{"compound": "K3FeO2", "space_group": "P4_12_12, tetragonal", "method": "r2SCAN meta-GGA", "volume [Å³ per atom]": 22, "experiment": "volume 21.39 Å³/atom (diffraction)"}
{"compound": "SrZn2As2", "space_group": "P-3m1, trigonal", "method": "PBEsol, with HSE06's band energies", "percentage of n-type resistivity due to acoustic-phonon scattering, rounded to the nearest 5% [%]": 10, "electron transport lifetime τtr [fs]": 34, "best-axis electron mobility from a full-matrix-element calculation [cm²/(V s)]": 490, "absolute value of the Seebeck coefficient S at n = 10¹⁸ cm⁻³ (n-type, same model) [μV/K]": 380, "conduction-band density-of-states mass from the HSE06 band structure [m0]": 0.54, "μn in the basal plane of a hexagonal, trigonal or tetragonal structure [cm²/(V s)]": 490}
{"compound": "Heusler Ru2TaAl", "method": "HSE06 hybrid DFT", "calculated bandgap [eV]": 0.4}
{"compound": "CaMg6Ag6", "space_group": "Immm", "method": "r2SCAN meta-GGA", "silver 4d occupation number per atom": 9.9, "DOS-weighted average of E − EF over occupied Ag 4d states [eV]": -5.17}
{"compound": "PdSeS", "space_group": "C2/m", "method": "r2SCAN meta-GGA", "palladium 4d occupation number per atom": 8.9, "DOS-weighted average of E − EF over occupied Pd 4d states [eV]": -3.00, "selenium 4p occupation number per atom": 4.2, "DOS-weighted average of E − EF over occupied Se 4p states [eV]": -3.76, "sulfur 3p occupation number per atom": 4.3, "DOS-weighted average of E − EF over occupied S 3p states [eV]": -4.30}
{"compound": "InHfZr2N4", "space_group": "P2/m", "method": "GGA-PBEsol", "Debye temperature (elastic) [K]": 532.2}
{"compound": "BaMnPtO6", "space_group": "P312", "method": "r²SCAN shifted to the HSE06 gap", "n(0)": 2.80, "ion-clamped dielectric constant": 7.81, "long-wavelength Δn": 0.558, "refractive-index anisotropy at 589 nm": 0.986, "direct absorption onset at α = 1 μm⁻¹ [eV]": 1.56}
{"compound": "CaRh2B2", "space_group": "I4/mmm, tetragonal", "method": "r2SCAN meta-GGA", "imaginary dielectric function ε2 (interband only) at 3 eV": 9.0, "imaginary dielectric function ε2 (interband only) at 5 eV": 7.1}
{"compound": "RhPSe", "space_group": "P213", "system": "F on Se's site", "method": "r²SCAN with HSE06 band edges", "(+/0) defect level above the top of the valence band [eV]": 1.50, "(+/0) defect level below the bottom of the conduction band [eV]": 0.35}
{"compound": "BaB2S4", "space_group": "Cc, monoclinic", "method": "r2SCAN meta-GGA", "C11 [GPa]": 45.7, "C12 [GPa]": 24.3, "C13 [GPa]": 27.9, "C22 [GPa]": 48.7, "C23 [GPa]": 23.2, "C33 [GPa]": 86.7}
{"compound": "BaZnAsF", "space_group": "P4/nmm, tetragonal", "system": "substitutional Li on the Zn site, at the defect's most favorable μ limit", "method": "r²SCAN with HSE06 band edges", "defect formation energy at the valence band maximum (q = 0) [eV]": 0.34, "defect formation energy at the valence band maximum (q = -1) [eV]": 0.37}
{"compound": "AgCuZnSnTe4", "space_group": "I-4, tetragonal", "system": "p-type conduction", "method": "r²SCAN with spin–orbit coupling", "remark": "The undoped crystal's own electrons and holes change the coefficient by 10 μV/K or more up to 10²⁰ per cm³ at 300 K, up to 10²⁰ at 600 K and up to 10²⁰ at 900 K, and the second set's often at heavier doping and lower temperature too. Those values, of which some even have their sign reversed, hang on the overlap, and on giving electrons and holes the same relaxation time. r2SCAN can close a real gap. HSE06 gives these bands a gap of 0.24 eV", "maximum PF/τ at 900 K with a Seebeck coefficient of at least 100 μV/K in magnitude [×10¹⁰ W/(m K² s)]": 37}
{"compound": "platinum silicide (101) [Pnma] grown on HfGeTe4(010) [Cmc2_1]", "method": "r²SCAN+rVV10", "shortest distance across the interface [angstrom]": 2.55, "potential step due to the interface dipole [eV]": 0.423}
{"compound": "Tl2AgNp3O12", "space_group": "R-3m, rhombohedral", "method": "r2SCAN meta-GGA", "energy above the convex hull [meV atom⁻¹]": 80, "E_coh per atom [eV per atom]": 5.14, "mass per unit volume [g/cm³]": 7.88, "formation enthalpy with spin-orbit coupling [eV per atom]": -2.163}
{"compound": "Sn5SiN8", "space_group": "R-3m, rhombohedral", "system": "fixed Sn5GeN8 cell", "method": "r2SCAN meta-GGA", "electron effective mass [m0]": 0.12}
{"compound": "Ca3Cu2Ga9", "space_group": "Immm, orthorhombic", "method": "r2SCAN meta-GGA", "resistivity × MFP, worst axis [×10⁻¹⁶ Ω m²]": 44.1}
{"compound": "La3Pd12Al", "space_group": "P4/mmm, tetragonal", "method": "r2SCAN meta-GGA", "bulk modulus K [GPa]": 128}
{"compound": "ScNiCu2", "space_group": "I-4m2", "method": "r2SCAN meta-GGA", "average QTAIM atomic volume of Sc [Å3]": 9.8, "average QTAIM atomic volume of Ni [Å3]": 14.7, "average QTAIM atomic volume of Cu [Å3]": 14.3}
{"compound": "LiMgPS4", "space_group": "I-4, tetragonal", "method": "r²SCAN shifted to the HSE06 gap", "n(0)": 2.03, "ion-clamped dielectric constant": 4.12, "refractive index at 589 nm": 2.09, "long-wavelength Δn": 0.063, "refractive-index anisotropy at 589 nm": 0.067, "Abbe number Vd": 24}
{"compound": "MnN", "space_group": "I4/mmm, tetragonal", "system": "under biaxial strain of +1% in the (100) plane", "method": "r2SCAN meta-GGA", "net magnetization [Bohr magnetons per atom]": 0.0}
{"compound": "Hg3AsSe4Br", "space_group": "P6_3mc, hexagonal", "method": "r²SCAN+rVV10", "one-dimensional r.m.s. amplitude of vibration of mercury atoms at 298 K [angstrom]": 0.177, "one-dimensional r.m.s. amplitude of vibration of arsenic atoms at 298 K [angstrom]": 0.128, "one-dimensional r.m.s. amplitude of vibration of selenium atoms at 298 K [angstrom]": 0.132, "one-dimensional r.m.s. amplitude of vibration of bromine atoms at 298 K [angstrom]": 0.154}
{"compound": "Cu2WS4", "space_group": "P-42m", "system": "at 600 K", "method": "r²SCAN+rVV10", "cutoff frequency for 50% of the phonon heat transport in 100 nm grains [cm^-1]": 52, "cutoff frequency for 90% of the phonon heat transport in 100 nm grains [cm^-1]": 110}
{"compound": "CdAlCl5", "space_group": "Immm, orthorhombic", "method": "PET-MAD-S 1.6 (machine-learned potential)", "remark": "without LO-TO splitting", "highest optical phonon frequency at Γ [cm^-1]": 342}
{"compound": "zircon (ZrSiO4)", "system": "pair made of substitutional F on the O site and substitutional La on the Zr site", "method": "PBE0", "remark": "F_O–La_Zr(-2) has rearranged away from the named sites; the host may rearrange around F_O–La_Zr(-2)", "(0/2-) defect level above the top of the valence band [eV]": 6.10}